Simulation summary

YInOSe2 (P4/nmm) was studied in MACE-MPA-0 (machine-learned potential), where its volume equals 22.0 Å³ per atom.
Within r2SCAN meta-GGA, orthorhombic CaZnNp₂O₈ (Cmmm) is found to have a volume of 13.4 Å³ per atom.
Experiment gives Br (Cmce) at ambient pressure a volume of 33.99 Å³/atom (250 K, diffraction). monoclinic Br (C2/m) (external pressure of 2 GPa) was studied in r2SCAN+D3(BJ), where its volume equals 29.4 Å³ per atom.
Within r2SCAN+D3(BJ), Au2CdSiTe4 (I-42m) is found to have a volume of 30.3 Å³ per atom.
monoclinic WMn₂P₁₂ (C2/c) was studied in r2SCAN meta-GGA, where its volume equals 14.4 Å³ per atom.
Ba3MgTa2Se9 (P-3m1) was studied in r2SCAN meta-GGA, where its volume equals 27.3 Å³ per atom.
tetragonal ScNi₂Ge₃ (I4/mmm) was studied in DFT (PBEsol), where its volume equals 15.3 Å³ per atom.
In the lab, InCuO2 (R-3m) shows a volume of 13.60 Å³/atom (diffraction). Within PET-OMAD-S (machine-learned potential), 3R-InCuO₂ is found to have a volume of 13.7 Å³ per atom.
Experimentally, FeZn13 (C2/m) has a volume of 14.66 Å³/atom (293 K, diffraction). monoclinic FeZn₁₃ (C2/m) was studied in r2SCAN meta-GGA, where its volume equals 14.1 Å³ per atom.
Within r2SCAN+rVV10, monoclinic Rb₃CePu₂Te₆ (C2/m) is found to have a volume of 39.0 Å³ per atom.
Within r2SCAN+rVV10, monoclinic Sn₂Pt₂S₆TeSe (Cm) is found to have a volume of 22.6 Å³ per atom.
MgGeTe2 (R-3m) was studied in r2SCAN+rVV10, where its volume equals 26.5 Å³ per atom.
Pd2HfGa (Fm-3m) was studied in r2SCAN meta-GGA, where its volume equals 16.1 Å³ per atom.
Within r2SCAN meta-GGA, Sr3Ca5Ni2S12 (R32) (-2.4% biaxial strain in the (11-20) plane) is found to have a volume of 21.4 Å³ per atom.
Within r2SCAN+rVV10, tetragonal Al₂SbTe₄ (P4/nnc) is found to have a volume of 32.7 Å³ per atom.
Within DFT (PBEsol), AgCu2GaTe4 (I-42m) (-1% biaxial strain in the (001) plane) is found to have a volume of 26.7 Å³ per atom.